Simulation summary

Calculations on orthorhombic Ho4In2O9 [Cmc2_1] with the Hubbard-I limit (on PBEsol, with multiplets scaled to measurement) yield a Hubbard-I f-ion valence of 3 and a VB → f electron transfer energy in the Hubbard-I limit of 6.0 eV.
Calculations on needle-like strontium hafnium selenide [Pnma] with r2SCAN+rVV10 yield a magnitude of the Hf quadrupole coupling constant of 787 MHz and a highest zero-field quadrupole resonance frequency of the Hf nuclei of 165 MHz.